formula, symmetry, system, theory, remark, result, measured
4H-silicon carbide, -, Be_Si-Mg_Si pair, HSE06, shallow levels aren't counted, highest stable q 0 e, -
RhHf₂, P3̄m1, -, r2SCAN, -, wavenumber of the lowest-lying optical phonon at the Brillouin zone centre (negative if imaginary) 85.40 cm-1, -
C₁₅H₁₆N₂O₆, P2₁, -, r2SCAN+rVV10 shifted to the HSE06 gap, -, direct absorption edge (α = 1 μm⁻¹) 4.72 eV; calculated optical absorption onset relative to Eg 0.07 eV; direct absorption edge (α = 10 μm⁻¹) 5.86 eV; direct contribution to the absorption coefficient at 589 nm 0.00 per μm; photovoltaic efficiency limit of a 0.5 μm film from direct optical transitions 0.0 %, -
CdSr₂I₆, P3̄1m, -, r2SCAN+D3(BJ), -, atomic volume 42.9 Å3/atom, -
C4H5F3O3, P-1, at 3 GPa, r2SCAN+D4, -, atomic volume 8.3 Å3/atom, "C4H5F3O3 (P-1) at ambient pressure: volume 9.98 Å³/atom (100 K, diffraction)"
scandium pyrogermanate (Sc₂Ge₂O₇), P4₁2₁2, (201) facet, r2SCAN, perhaps lowered by a distortion, E_surf 1.31 J/m2, -
NbMo11, Immm, -, r2SCAN, -, "near-Fermi-level density of states (DOS, window half-width ≈ 0.4 eV) 0.548 states/eV per atom", -
a-Ge₂₅Te₆₆Se₉, -, -, r2SCAN with HSE06's shift, a learned potential made the glass, n(1550 nm) 4.249, -
GaCdSbS, R3m, "point defect O_Sb, in the growth limit that most favours this defect", r2SCAN+rVV10 with HSE06 band edges, -, defect formation enthalpy with the Fermi energy at midgap 2.25 eV, -
BaRh₂Se₄O₁₂, P2/c, -, r2SCAN, -, electric field gradient (EFG) Vzz at barium nuclei -6.35 ×10²¹ V/m²; asymmetry parameter of the electric field gradient at Ba 0.10; Ba quadrupolar coupling magnitude 36.2 MHz; highest Ba NQR frequency 18.1 MHz, -
β-Al₀.₂₅In₀.₂₅Ga₁.₅O₃/β-Al₀.₇₅In₀.₅Ga₀.₇₅O₃ heterojunction (substrate: β-Ga₂O₃(2̄01)), -, -, a dielectric-dependent hybrid + SOC, -, conduction band discontinuity ΔEc (positive if higher in β-Al₀.₇₅In₀.₅Ga₀.₇₅O₃) 0.082 eV; calculated band gap of β-Al₀.₂₅In₀.₂₅Ga₁.₅O₃ 5.051 eV; calculated band gap of β-Al₀.₇₅In₀.₅Ga₀.₇₅O₃ 4.969 eV, -
CuPdTi₂, P4/mmm, -, HSE06, -, calculated VBM–CBM gap 0.00 eV, -
In₂ScF₆, P1̄, -, r2SCAN, -, "energy width ΔE of the hyperbolic window 2.51 eV; mean ε2 over 800–2500 nm (interband only, no Drude term) 0.00", -
CoNb₂, Fmmm, -, PBEsol, -, magnetic moment 0.06 μB per atom, -
Na₂KBO₃, Pmmn, "point defect Hᵢ, in the growth limit that most favours this defect", r2SCAN with HSE06 band edges, -, defect formation enthalpy with the Fermi energy at midgap 1.63 eV, -
Mg₂CuO₃, C2/m, -, r2SCAN, -, electron effective mass mn* (density of states) 5.4 m0; effective density of states for electrons at room temperature 3.1e+20 per cm³; spacing of the two lowest conduction bands in the spin channel of the CBM 0.01 eV; hole mass 4.3 m0; hole density-of-states effective mass 7.5 m0; valence-band effective DOS at room temperature 5.1e+20 per cm³, -
ternary skutterudite Ge₃Ir₂S₃, -, -, r2SCAN, -, rigidity modulus 87.3 GPa; modulus of elasticity 215 GPa; Poisson's ratio ν 0.23; theoretical density 8.01 g/cm³; bulk modulus under hydrostatic loading 134 GPa; universal anisotropy index A^U 0.03, "IrGe1.5S1.5 (alloy, skutterudite-type): density 8.12 g/cm³ (298 K, X-ray diffraction)"
Pd₂Mg₃Y, P6/mmm, -, r2SCAN, -, atomic volume 20.0 Å3/atom, -
GeAsSe, Pnna, -, r2SCAN+rVV10, -, bulk modulus B0 28 GPa, -
zinc indium selenide (ZnIn₂Se₄), P3m1, -, r2SCAN+rVV10, -, E_hull 64 meV atom⁻¹; E_coh 3.21 eV atom⁻¹; theoretical density 5.56 g/cm³, ZnIn2Se4 (tetragonal): density 5.443 g/cm³ (calculated from X-ray cell)
Ca2AuAl, Amm2, -, r2SCAN, -, gold 5d occupation number per atom 9.8; occupied Au 5d band centre relative to EF -5.05 eV; aluminum 3p occupation number per atom 3.0; occupied Al 3p band centre relative to EF -1.91 eV, -
Ni₇CoSi₈, P1̄, -, r2SCAN, -, ΔEf -0.47 eV atom⁻¹, -
bronze-phase titanium dioxide, -, point defect Tiᵢ, r2SCAN with HSE06 band edges, further charges may be stable, (3+/4+) transition level above the valence band 2.93 eV; (3+/4+) transition level below the conduction band 1.44 eV; (2+/3+) triple donor level above the valence band 3.46 eV; (2+/3+) triple donor level below the conduction band 0.92 eV, -
YRu3B2, P6/mmm, "(0001) surface, ending in half a plane of YB2 over 3 Ru", r2SCAN, -, outward relaxation of surface Y atoms relative to the slab center 0.01 Å; outward relaxation of surface B atoms relative to the slab center -0.28 Å, -
Ga₂MgBaSi, Imm2, -, r2SCAN, -, Mg quadrupolar coupling magnitude 4.72 MHz; highest Mg NQR frequency 1.41 MHz; electric field gradient (EFG) Vzz at silicon nuclei -4.97 ×10²¹ V/m²; asymmetry parameter of the electric field gradient at Si 0.34, -
IrZr₄C₂, Cmcm, -, r2SCAN, -, "free-carrier plasma frequency 2.77 eV; root-mean-square Fermi velocity 3.80 ×10⁵ m/s; ρ0λ product 26.8 ×10⁻¹⁶ Ω m²; ħω_p,min 1.80 eV; Drude plasma energy (maximum over directions) 4.07 eV; ρ × λ (best axis) 14.1 ×10⁻¹⁶ Ω m²", -
Pb₂CuAs₃, Cc, -, r2SCAN, -, "near-Fermi-level density of states (DOS, window half-width ≈ 0.4 eV) 0.224 states/eV per atom; Γ-point frequency of the computational cell's topmost phonon branch 232.9 cm-1", -
lithium calcium silicate (Li₂CaSiO₄), I4̄2m, hole-type charge carriers, HSE06 + SOC, -, Seebeck coefficient α for a doping density of 1e+18/cm³ at 600 K 773 uV/K; Seebeck coefficient α for a doping density of 1e+19/cm³ at 600 K 575 uV/K; Seebeck coefficient α for a doping density of 1e+20/cm³ at 600 K 381 uV/K; Seebeck coefficient α for a doping density of 1e+21/cm³ at 600 K 211 uV/K, -
pentacene (C₂₂H₁₄), P2₁, -, r2SCAN+rVV10, -, me* 4.30 m0, -
ordered CdSe₀.₂₅S₀.₇₅, Pmn2₁, -, r2SCAN, -, magnetic moment 0.00 μB per atom, -
nickel molybdate (NiMoO₄), Cmcm, -, r2SCAN+U, -, bulk modulus B0 75 GPa, -
MgNa₄Si₂Se₆, C2, -, HSE06, -, calculated Eg (direct) 3.77 eV; calculated band gap with SOC 3.70 eV, "band gap 2.85 eV (UV-vis-NIR diffuse reflectance), band gap 2.85 eV (monoclinic)"